DFT results

At the GGA-PBEsol level, rock salt CaTe (Fm$\bar{3}$m) shows an elastic stiffness coefficient c$_{44}$ of 18.72 GPa, a VRH Poisson's ratio of 0.240, an isotropic aggregate V$_P$ of 4.091 km s⁻¹, a transverse sound velocity v$_t$ of the polycrystalline aggregate of 2.394 km s⁻¹ and a Debye temperature Θ$_D$ from the average sound velocity of 251.2 K.
At the r²SCAN level, Li7Lu2Ir3 (P4/mmm) shows a magnetization M of 0.00 μB per atom.
According to GGA-PBE, L12 Pt$_3$Y has a density of electronic states g(E) within roughly 0.2 eV on either side of the Fermi level of 0.729 states/eV per atom and a mean Fermi speed of 3.915 10⁵ m/s.
According to GGA-PBEsol, tetragonal TiTaZrAl$_5$ intermetallic (P4/mmm) has a minimum optical phonon frequency ω$_{min}$ at the Γ point (imaginary modes negative) of 137.3 cm-1.
According to MACE-MPA-0 (machine-learned potential), tetragonal CuIn$_2$ intermetallic (I4/mcm) (constrained to the AgIn$_2$ lattice) has a minimum optical phonon frequency ω$_{min}$ at the Γ point (imaginary modes negative) of 34.18 cm-1.
At the GGA-PBE level, trigonal lithium zinc aluminum fluoride (LiZnAlF$_6$) (P$\bar{3}$1c) shows a magnetization M of 0.00 μB per atom.
At the GGA-PBEsol level, monoclinic magnesium zinc oxide (MgZn$_3$O$_4$) (Cm) (+4.5% isotropic strain within the (001) plane) shows an electron band mass of 0.18 m₀.
At the GGA-PBEsol level, CrB-type SiY shows a volume of 21.1 Å³/atom.
At the r2SCAN+D4 level, LuOCl (P4/nmm) shows a volumetric mass density of 7.87 g/cm³.
At the VASP (mBJ) level, 1 µm of In2AsP, doped to 3e16 cm⁻³ shows a BV of 34.0 V, a log10 of the tunneling current density at breakdown of -3.63 A/cm², an impact-ionization threshold energy of electrons E$_{th}$,e of 3.02 eV, a drift velocity of electrons at breakdown of 0.462 10⁷ cm/s and a field for a hole ionization rate of 10⁴ cm⁻¹ of 0.359 MV/cm.
According to GGA-PBEsol, orthorhombic CCrN$_2$Nb$_2$ (Immm) (+2.4% isotropic strain within the (001) plane) has a calculated bandgap energy of 0.00 eV.
At the LDA level, monoclinic Ge$_3$SnTe$_4$ (C2/m) (remark: doubtful: the gap is so narrow that the bands may be crossed or inverted) shows a calculated E$_g$ (direct) of 0.100 eV.
According to HSE, triclinic Hg$_3$IO$_2$ (P$\bar{1}$) has a calculated E$_g$ (direct) of 1.04 eV.
At the r²SCAN level, rhombohedral barium magnesium tantalum oxide (BaMgTa$_2$O$_6$) (R3) shows a calculated bandgap energy of 0.00 eV.
According to r2SCAN, on the structure from r2SCAN, SrLuCuSe3 (Cmcm) has a high-frequency dielectric constant calculated with r2SCAN of 6.75.
According to r2SCAN+U, tetragonal chromium ruthenium oxide (CrRu$_2$O$_6$) (P4$_2$/mnm) has a formation energy from the elements of -1.57 eV per atom.
At the MACE-MPA-0 (machine-learned potential) level, 2H-Si (+1.5% [11$\bar{2}$0] uniaxial strain) shows an E$_{strained}$ − E$_{unstrained}$ of 1.930 meV atom⁻¹ and an axial stress under uniaxial loading (tensile positive) of 2.000 GPa.
According to PBE activation and segregation energies in a Korhonen-type stress, solute and void model, Cu–0.088% Zr with a grain size of 150 nm and Σ5(310) grain boundaries has a common logarithm of the failure time t$_f$ in hours of 6.40.
At the r2SCAN+rVV10 level, orthorhombic Mo$_2$Ir intermetallic (Cmcm) shows a volumetric mass density of 14.16 g/cm³, an energy above the convex hull of competing phases of 233 meV atom⁻¹, an atomization energy per atom of 6.53 eV per atom and a DOS(E$_F$) of 1.15 per eV per atom.
At the r²SCAN level, C15 TaV2 (Fd-3m) (remark: doubtful) shows an electron-phonon coupling parameter of 1.171 and an electron MFP at 300 K of 1.419 nm.
According to r²SCAN, orthorhombic KO$_5$TeV (Pna2$_1$) has a formation energy from the elements of -1.99 eV per atom.
At the r²SCAN level, hexagonal barium indium arsenide (BaIn$_2$As$_2$) (P6$_3$/mmc) shows a volume of 30.3 Å³/atom.
According to PET-OMAD-S (machine-learned potential), scheelite CaO$_4$W has a G$_{Hill}$ of 28.32 GPa, a VRH Young's modulus of 76.15 GPa, an elastic stiffness coefficient c$_{11}$ of 142.2 GPa, an elastic stiffness coefficient c$_{12}$ of 69.52 GPa, an elastic stiffness coefficient c$_{13}$ of 47.09 GPa and an elastic stiffness coefficient c$_{33}$ of 127.9 GPa. In the lab, CaO4W (I41/a) shows a shear modulus of 37.41 GPa (tetragonal, 293 K, Hill average of measured adiabatic single-crystal elastic constants), a Young's modulus of 96 GPa, a C11 of 143 GPa (single crystal, 293 K), a C12 of 55.4 GPa (single crystal, 293 K), a C13 of 50.4 GPa (single crystal, 293 K) and a C33 of 132.4 GPa (1.5 K, ultrasound velocities).
According to HSE06, on the structure from r2SCAN, of the electrons alone, at long wavelengths, monoclinic AuNaO$_8$S$_2$ (P2$_1$/c) has a n$_{HSE06}$ of 1.705 and a birefringence Δn calculated with HSE06 of 0.381.
At the r²SCAN level, cubic Ba$_2$CdO$_6$Te (Fm$\bar{3}$m) shows a volumetric mass density of 6.91 g/cm³, an energy above the convex hull of competing phases of -81 meV atom⁻¹ and an atomization energy per atom of 4.62 eV per atom.
At the GGA-PBE level, tetragonal CNNbZr (I4$_1$md) shows a formation energy from the elements of -1.22 eV per atom.
According to HSE, orthorhombic FHfLaN$_2$ (Imma) has a volume of 14.4 Å³/atom.
According to r²SCAN, TlScO2 (P63/mmc) has a volume of 14.6 Å³/atom.
At the PBE+D3(BJ) level, a two-dimensional structure of S₄VW (C2/m, #12) (4 layers) shows an energy of cleavage of 0.62 J/m².
At the GGA-PBE level, tetragonal NiRhAl$_2$ intermetallic (P4/mmm) shows a Debye temperature Θ$_D$ from the average sound velocity of 473.6 K.
According to r²SCAN, orthorhombic RbS$_5$SbSc$_2$ (Fmmm) has a volumetric mass density of 3.41 g/cm³, an energy above the convex hull of competing phases of 51 meV atom⁻¹ and an atomization energy per atom of 4.47 eV per atom.
At the r²SCAN level, hexagonal Sc$_2$Re$_3$Fe intermetallic (P6$_3$/mmc) shows a largest local moment of 2.64 μ_B, a μ_0M_s of 0.00 T, a magnitude of the spin polarization at the Fermi level of 0.0 % and an energy advantage of parallel spin alignment over the best alternative arrangement of -22 meV per magnetic atom.